BaCoOS [Cmcm, orthorhombic]; r²SCAN; maximum spin moment within an atomic sphere 2.19 μ_B [observed: ordered moment 3.017 μB (orthorhombic, BaZnSO type, single crystal, for Co, 100 K, neutron Laue diffraction refinement)]